* 1T-PdSe₂, +2% axial strain in the [0001] direction: PBEsol+DMFT electronic specific-heat coefficient γ 3.075 mJ/(mol K²)
* VB3 in R-3m: PBEsol+DMFT electronic specific-heat coefficient γ 3.972 mJ/(mol K²)
* tetragonal LaCoGe₃ in I4mm, No. 107: PBEsol+DMFT electronic specific-heat coefficient γ 4.785 mJ/(mol K²); vs expt.: Sommerfeld coefficient = 4.4 mJ/(mol K²)
* trigonal TaZrMoS₆ in P3m1, No. 156: PBEsol+DMFT electronic specific-heat coefficient γ 6.480 mJ/(mol K²)
* orthorhombic RuCo₂NiRhAl₅ in Amm2, No. 38: PBEsol+DMFT electronic specific-heat coefficient γ 12.70 mJ/(mol K²)
* orthorhombic ZrTiV₄N₂ in Imma, No. 74: PBEsol+DMFT electronic specific-heat coefficient γ 21.120 mJ/(mol K²)
* monoclinic CoPdNi₄ in C2/m, No. 12, -1.5% axial strain in the [100] direction: PBEsol+DMFT electronic specific-heat coefficient γ 161.88 mJ/(mol K²)
* hexagonal NbMoB₄ in P6/mmm, No. 191, 2/2 superlattice: PBEsol+DMFT electronic specific-heat coefficient γ 6.276 mJ/(mol K²)
* hexagonal Hf₃TiP₄ in P-6m2, No. 187, P-6m2 site ordering, fraction of unlike pairs = 0%: PBEsol+DMFT electronic specific-heat coefficient γ 5.968 mJ/(mol K²)
* tetragonal Rh₃Co₅ in I-4m2, No. 119: PBEsol+DMFT electronic specific-heat coefficient γ 77.744 mJ/(mol K²)
* ZrPdAuIn in F-43m: PBEsol+DMFT electronic specific-heat coefficient γ 3.672 mJ/(mol K²)
* cubic In₄Co₄BiSb₃ in P-43m, No. 215, +2% strain along [110], no Poisson relaxation: PBEsol+DMFT electronic specific-heat coefficient γ 17.36 mJ/(mol K²)
* D019 MoIr₃: PBEsol+DMFT electronic specific-heat coefficient γ 7.028 mJ/(mol K²)
* tetragonal HfFeCoSi in P4₂22, No. 93: PBEsol+DMFT electronic specific-heat coefficient γ 13.840 mJ/(mol K²)
* tetragonal ZrTaV₂GeSi in P4mm, No. 99, 1/1 superlattice: PBEsol+DMFT electronic specific-heat coefficient γ 7.956 mJ/(mol K²)
* orthorhombic Rh₃CuAl₄ in Pmmm, No. 47: PBEsol+DMFT electronic specific-heat coefficient γ 7.384 mJ/(mol K²)
* L21 TiCo₂Sn: PBEsol+DMFT electronic specific-heat coefficient γ 25.996 mJ/(mol K²)
* tetragonal TiSiSb in P4/nmm, No. 129, (100) face, 5.4 Å slab: PBEsol+DMFT electronic specific-heat coefficient γ 6.057 mJ/(mol K²)
* TiMo3 in Fm-3m: PBEsol+DMFT electronic specific-heat coefficient γ 8.476 mJ/(mol K²)
* tetragonal CaPtNiSi₂ in I-4m2, No. 119: PBEsol+DMFT electronic specific-heat coefficient γ 7.395 mJ/(mol K²)
* trigonal Ru₂SiGe₃ in P3m1, No. 156: PBEsol+DMFT electronic specific-heat coefficient γ 8.382 mJ/(mol K²)
* rhombohedral NbB₂ in R-3m, No. 166: PBEsol+DMFT electronic specific-heat coefficient γ 0.858 mJ/(mol K²); vs expt.: NbB2 (P6/mmm): Sommerfeld coefficient = 2.22 mJ/(mol K²) (roughly, below 10 K, by relaxation calorimetry, on a polycrystal)
* orthorhombic ReRh₂ in Cmcm, No. 63: PBEsol+DMFT electronic specific-heat coefficient γ 4.578 mJ/(mol K²)
* monoclinic NiGe₂ in C2/m, No. 12, -1.5% axial strain in the [100] direction: PBEsol+DMFT electronic specific-heat coefficient γ 2.532 mJ/(mol K²)